Computed values

Q: What does r²SCAN+rVV10 give for SrK2GeCl6 (#146)?
A: The zz component of the Sr electric-field-gradient tensor in its principal axis system is 1.31 ×10²¹ V/m², the electric field gradient asymmetry η at the strontium nucleus is 0.00, the magnitude of the Sr quadrupole coupling constant is 9.66 MHz, the highest Sr NQR frequency is 1.61 MHz, the zz component of the Ge electric-field-gradient tensor in its principal axis system is 0.21 ×10²¹ V/m² and the electric field gradient asymmetry η at the germanium nucleus is 0.00.

Task: estimate the B3LYP result for CuSe3Br (#53).
Answer: calculated band-gap energy 2.48 eV
In the lab, CuSe3Br (phase not stated) shows an optical gap of 2.0 eV (single crystal, 298 K, approximate value, spectral reflectance).

Task: estimate the hybrid DFT (HSE06) result for interstitial Li in amorphous Si4O5N2 (remark: this method failed its lab check in oxides; a learned potential made the glass; HSE06 spreads holes too much in silica; the carrier often lies away from the defect).
Answer: standard deviation over sites of the +1/0 transition level above the valence band edge 0.91 eV

Q: What does r²SCAN+rVV10 give for KIr4Al3Ge (P4/nmm)?
A: The ΔE_f is -0.75 eV per atom.

Q: What does r²SCAN+rVV10 give for I4/mmm VNi3(101) on Pbca PdSe2(001)?
A: The shortest film–substrate distance is 2.23 Å and the interfacial dipole energy is -1.03 eV.

Q: What does DFT (r2SCAN) give for the (010) surface of Ca2Ir2InSn3 (Cm) (10.8 Å film)?
A: The N(E) within ~0.2 eV of E_F is 0.551 states/eV per atom.

Task: estimate the DFT (r2SCAN) result for MoAlB MAB phase (Cmcm).
Answer: λ 0.220 and electron MFP at 300 K 12.34 nm

Q: What does hybrid DFT (HSE06) give for the Al2InP2As(100) surface (#119) (8.0 Å thin film)?
A: The VBM depth below vacuum is 5.86 eV.

Q: What does DFT (r2SCAN) give for Ga5Ba5Si (#187)?
A: The modulus of elasticity in shear is 20.2 GPa, the modulus of elasticity in tension is 50.3 GPa, the Poisson's ratio is 0.25, the ρ_calc is 5.32 g/cm3, the bulk modulus under hydrostatic loading is 32.6 GPa and the universal anisotropy index (5G_V/G_R + K_V/K_R − 6) is 0.11.

Task: estimate the DFT (r2SCAN) result for ReNi2 (Immm).
Answer: mean atomic volume 11.8 Å^3/atom

Q: What does DFT (r2SCAN) give for Ir3W2Nb (#123)?
A: The ΔE_f is -0.40 eV per atom.

Task: estimate the DFT (r2SCAN) result for Mg3Cu8In (R3m).
Answer: intensity reflection coefficient at 450 nm 62 %, intensity reflection coefficient at 550 nm 69 %, intensity reflection coefficient at 633 nm 69 % and intensity reflection coefficient at 650 nm 68 %

Q: What does DFT (r2SCAN) give for Sr2Bi2O7 (Imma)?
A: The occupation n_6s per Bi atom is 1.0, the VBM-referenced center of mass of the occupied Bi 6s partial DOS is -8.54 eV, the occupation n_6p per Bi atom is 1.1, the VBM-referenced center of mass of the occupied Bi 6p partial DOS is -3.72 eV, the occupation n_2p per O atom is 5.1 and the VBM-referenced center of mass of the occupied O 2p partial DOS is -1.68 eV.

Task: estimate the r²SCAN+rVV10 with HSE06 band edges result for a Sb_Te center in beta-Tl2TeO3 (growth conditions most conducive to defect formation) (remark: further charges may be stable).
Answer: midgap formation energy 1.07 eV

Q: What does r²SCAN+rVV10 give for CdCsH (#63)?
A: The imaginary part of the interband dielectric function at 3 eV is 2.7 and the imaginary part of the interband dielectric function at 5 eV is 4.1.

Task: estimate the rVV10, Reuss's bound, as under hydrostatic pressure result for dolomite CaMgC2O6 (#148).
Answer: bulk modulus B 92 GPa
Experiment gives CaMgC2O6 (R-3) a bulk modulus of 94.9 GPa (dolomite, ordered, single crystal, ultrasonic).

Task: estimate the r²SCAN+rVV10 result for CeBr2F (#160).
Answer: total magnetic moment per atom 0.25 μB/atom

Task: estimate the DFT (r2SCAN) result for Co7Ge (#25).
Answer: C44 65.1 GPa, C55 83.0 GPa and C66 72.2 GPa

Q: What does AM05 give for Al8P4As3Sb (#156)?
A: The ΔE_f is -0.39 eV per atom.

Task: estimate the DFT (r2SCAN) result for Sr2EuPaO6 (C2/m).
Answer: effective mass of holes at an angle of 8° to [10−1] 2.1 m₀, hole effective mass along [010] 2.2 m₀ and effective mass of holes at an angle of 27° to [101] 3.7 m₀

Task: estimate the DFT (r2SCAN) result for In8IrLa2 (#123).
Answer: imaginary part of the interband dielectric function at 0.5 eV 56, imaginary part of the interband dielectric function at 0.75 eV 40, imaginary part of the interband dielectric function at 1 eV 38, imaginary part of the interband dielectric function at 1.25 eV 37, imaginary part of the interband dielectric function at 1.5 eV 29 and imaginary part of the interband dielectric function at 2 eV 25

Task: estimate the DFT (r2SCAN) result for Ba2Pt2Au (C2/c).
Answer: unscreened Drude ħω_p 2.44 eV, minimum unscreened plasma energy over polarizations 1.83 eV, lowest plasmon frequency 20.22 eV, α_s (opaque sample) 54 %, VLT (10 nm film) 33 % and bandwidth of hyperbolic dispersion 0.00 eV

Q: What does DFT (r2SCAN) give for CaAu3Si (P4/nmm)?
A: The imaginary part of the interband dielectric function at 0.5 eV is 29, the imaginary part of the interband dielectric function at 0.75 eV is 24, the imaginary part of the interband dielectric function at 1 eV is 27, the imaginary part of the interband dielectric function at 1.25 eV is 21, the imaginary part of the interband dielectric function at 1.5 eV is 20 and the imaginary part of the interband dielectric function at 2 eV is 12.

Q: What does DFT (r2SCAN) give for amorphous MoTiN (atomic ratio Mo:Ti:N = 58:9:33) (remark: a learned potential made the glass)?
A: The volumetric mass density is 8.430 g/cm3, the mean coordination is 10.053, the avg. bond length is 2.623 Å and the formation energy E_f is -0.309 eV per atom.

Task: estimate the hybrid DFT (HSE06) result for C (C2/m) (-1% uniaxial strain along [100]).
Answer: calculated lowest direct band-gap energy E_dir 5.776 eV and m_h* (harmonic average over directions) 0.484 m₀
When C (diamond, Fd-3m) is measured, the hole mass is 1.1 m_e (single crystal, 1e+16 carriers per cm³, 300 K, type IIb, p-type, optical). When unstrained C (Fd-3m) is measured, the smallest direct gap is 7.3 eV (ultraviolet reflectance with Kramers-Kronig analysis).

Q: What does r²SCAN+U shifted to the HSE06 gap give for NiPr2O4 (#139) (remark: 4f levels left out)?
A: The calculated energy difference ΔE (absorption onset minus band gap) is 1.84 eV, the direct absorption onset at α = 10 μm⁻¹ is 5.24 eV, the direct optical absorption coefficient α at λ = 589 nm is 0.00 per μm and the theoretical maximum power conversion efficiency of a 0.5 μm thick solar cell from direct absorption is 0.1 %.

Task: estimate the DFT (r2SCAN) result for Al4Ag4Mg3 (#71).
Answer: C44 12.4 GPa, C55 19.0 GPa and C66 35.5 GPa

Q: What does r²SCAN+SOC give for a v_V (q = 0) center (site 2 of 7) in Pd3V13 (#38) (V-rich case, periodic cell with 32 atoms) (remark: doubtful: it includes the strain energy of another functional's geometry)?
A: The formation energy E_f is 2.25 eV.

Q: What does DFT (r2SCAN) give for VSbO4 (#14)?
A: The vibrational free energy F_vib at T = 50 K is 75 meV atom⁻¹, the vibrational free energy F_vib at T = 100 K is 74 meV atom⁻¹, the vibrational free energy F_vib at T = 200 K is 68 meV atom⁻¹, the vibrational free energy F_vib at T = 298 K is 55 meV atom⁻¹, the vibrational free energy F_vib at T = 600 K is -18 meV atom⁻¹ and the vibrational free energy F_vib at T = 1000 K is -169 meV atom⁻¹.

Q: What does r²SCAN+rVV10 give for n = 2 Ruddlesden–Popper Hf2Ba3S7?
A: The electron effective mass in the ab plane is 0.19 m₀.

Task: estimate the r²SCAN shifted to the HSE06 gap result for RbSbTeO6 (#149).
Answer: static index of refraction (electronic only) 1.71, high-frequency dielectric constant 2.92, n at 589 nm 1.73, optical birefringence (λ → ∞) 0.055, Δn at 589 nm 0.060 and Abbe no. 42

Task: estimate the DFT (r2SCAN) result for Y2WO10Te2 (#15).
Answer: E_hull 0.0 meV atom⁻¹, cohesive energy 5.72 eV per atom, ρ_calc 6.47 g/cm3 and formation enthalpy with spin-orbit coupling -2.430 eV per atom